Experimentally, Sr2CaWO6 (P21/c) has a = 5.77, b = 5.854 Å (powder X-ray diffraction, on the paper's own axes). With r2SCAN, we obtain for monoclinic Sr₂CaWO₆ a unit-cell edge length b of 5.877 Å.

Calculations on NiMn2O6 in P42/mnm with r2SCAN+U yield a net magnetization of 0.00 μ_B/atom.